DFT results

crystal & symmetry & case & lab value & method & remark & result \\
\hline
RbInSe & Cmcm, No. 63 & under uniaxial strain of +2% in the [010] direction & - & r²SCAN & - & unit-cell edge length a 4.102 Å; lattice parameter b 18.73 Å; unit-cell edge length c 5.355 Å; density 4.509 g cm⁻³; mean nearest-neighbor separation 3.003 Å; d$_{min}$(Rb–first shell) 3.464 Å \\
wurtzite-derived Mg$_{2}$PN$_{3}$ & - & C$_\text{N}$, Wyckoff site 4a, (x, y, z) = (0, 0.39, 0.12), atomic chemical potentials minimizing the defect formation energy & - & r2SCAN with HSE06 band edges & - & formation energy in the +1 charge state with the Fermi level at the valence band maximum 1.92 eV; formation energy in the 0 charge state with the Fermi level at the valence band maximum 2.13 eV; formation energy in the -1 charge state with the Fermi level at the valence band maximum 3.83 eV \\
AgInS$_{2}$ & R$\bar{3}$m, No. 166 & - & AgInS2 (chalcopyrite, I-42d): band gap = 1.9 eV & r²SCAN & - & calculated energy gap 1.42 eV \\
Sr$_{4}$Ru$_{2}$O$_{9}$ & P321, No. 150 & - & - & r²SCAN & - & energy above the ground-state hull 0.0 meV per atom; E$_{coh}$ 5.34 eV/atom; density 5.30 g cm⁻³ \\
Cr$_{2}$Ga$_{2}$SeS$_{5}$ & Cm, No. 8 & moments aligned ferromagnetically & - & LDA & - & highest spin moment of any atom 2.654 μB \\
IrPdCuGa & F$\bar{4}$3m, No. 216 & -2% (001) biaxial strain & - & r²SCAN & - & N(E) within ~0.2 eV of E$_{F}$ 0.324 states/eV per atom; average v$_{F}$ 6.201 10⁵ m/s; E$_{strained}$ − E$_{unstrained}$ 5.642 meV per atom; average in-plane stress (tensile positive) -3.308 GPa \\
TiCoNiSn & F$\bar{4}$3m, No. 216 & - & - & r²SCAN & - & elastic stiffness C11 216 GPa; elastic stiffness C12 135 GPa; elastic stiffness C44 100 GPa \\
Ba$_{2}$Mg$_{3}$Ag & R$\bar{3}$m, No. 166 & V$_\text{Mg}^{0}$, 24-atom supercell & - & r²SCAN & - & average outward movement of the atoms coordinating the defect site 0.175 Å; greatest distance moved by any host atom 0.373 Å \\
HgZnSi2As4 & I-4 & neutral Zn vacancy & - & r²SCAN & - & M$_{tot}$(with vacancy) − M$_{tot}$(pristine) 0.00 μB \\
C19H16N4O & Cc & - & - & HSE06 & - & calculated energy gap 3.66 eV \\
AgGa3As2Se2 & C2 & temperature: 300, mass of: Ag, mass: 300.0 & - & Boltzmann equation in r2SCAN, with Ag's mass set to 300 & - & wave-like tunneling fraction of the lattice thermal conductivity at room temperature from the Boltzmann transport equation in r2SCAN with the mass of one element altered 3.00 %; 4-phonon to total scattering rate ratio τ$_{4ph}$⁻¹/τ$_{tot}$⁻¹ for heat-carrying modes with one element's mass rescaled (phonon BTE, r2SCAN, 300 K) 15.0 %; phonon mean free path at 50% cumulative lattice thermal conductivity at room temperature (BTE, r2SCAN, one element's mass changed) 94.9 nm; κ$_{L}$ along a at room temperature (BTE, r2SCAN, one element's mass modified) 2.95 W/(m K); κ$_{l}$,b (300 K, BTE, r2SCAN, mass substitution on one element) 3.25 W/(m K); r²SCAN Boltzmann transport lattice thermal conductivity κ$_{lat}$ along c at room temperature with an artificial mass for one element 3.55 W/(m K) \\
PtTe$_{5}$ & P2$_{1}$/m, No. 11 & wavelength: 633, thickness: 10 & - & r²SCAN & - & b* value 0.0; C* 1; integrated solar absorptance A$_{sol}$ of an optically flat surface 38 %; luminous transmittance in daylight (10 nm film) 23 %; spectral bandwidth of optical hyperbolicity 0.00 eV; polarization-dependent reflectance difference (633 nm) 29 points \\
Ba$_{2}$SbBr & R$\bar{3}$m, No. 166 & - & - & GGA-PBEsol & - & min. optical phonon freq. at Γ (imag. as negative) 63.56 cm^-1 \\
Sr4SnS5 & I4 & - & - & HSE06 & - & high-frequency relative permittivity 5.27; n 2.30; birefringence 0.067; reflectance in the transparent region below the gap 0.155; clamped-ion polarisability 37.8 Å³ per formula unit \\
Nb$_{2}$MoSn & P4$_{2}$/mmc, No. 131 & - & - & r²SCAN & - & phonon energy at which the cumulative resistivity at 77 K reaches 50% of its total 19 meV \\
antiperovskite Ni$_{3}$InN & - & - & - & r2SCAN+SOC & The undoped crystal's own electrons and holes change the coefficient by 10 μV/K or more up to 10²¹ per cm³ at 300 K, up to 10²¹ at 600 K and up to 10²¹ at 900 K, and the second set's often at heavier doping and lower temperature too. Those values hang on the overlap, and on giving electrons and holes the same relaxation time. r2SCAN can close a real gap. HSE06 gives these bands no gap & S (undoped, 300 K) 8 uV/K; S (undoped, 600 K) 13 uV/K; S (undoped, 900 K) 12 uV/K \\
ZnTaO$_{3}$F & P$\bar{1}$, No. 2 & absolute temperature 300 K & - & r²SCAN & - & cubic anharmonic force as a percentage of the harmonic force at classical thermal displacements 15; percent of heat-carrying phonon scattering due to four-phonon processes 18; percentage contribution of tunneling to thermal conductivity 14 \\
karrooite (MgTi$_{2}$O$_{5}$) & Cmcm, No. 63 & (110) face & - & GGA-PBEsol & - & surface ionisation energy 6.67 eV \\
InBi$_{2}$ & I4/mmm, No. 139 & - & - & r2SCAN+rVV10 & - & atomic volume 30.3 Å^3/atom \\
TaW(100) surface & P$\bar{1}$, No. 2 & film thickness 10.5 Å & - & EAM (force field) & - & surface energy γ 2.63 J/m^2 \\
SrMgTl$_{2}$ & Fm$\bar{3}$m, No. 225 & - & - & GGA-PBEsol & - & formation energy -0.33 eV/atom \\
SrPtAuBi2 & P21/m & - & - & r2SCAN+rVV10 & - & R(450 nm) 47 %; R(550 nm) 46 %; R(633 nm) 51 %; R(650 nm) 52 % \\
RuAl2 & I4/mmm & +2.25% uniaxial strain along [001], other dimensions held & unstrained RuAl2 (Fddd): band gap = 0.3 eV (polycrystal, 95% dense, Arrhenius fit of resistivity above 500 K) & r²SCAN & - & calculated energy gap 0.00 eV \\
RbCdAuS2 & Pcca & - & - & r2SCAN+rVV10 & - & first-neighbor distance r(Au–S) 2.31 Å; first-neighbor distance r(Cd–S) 2.60 Å; first-neighbor distance r(Rb–S) 3.37 Å \\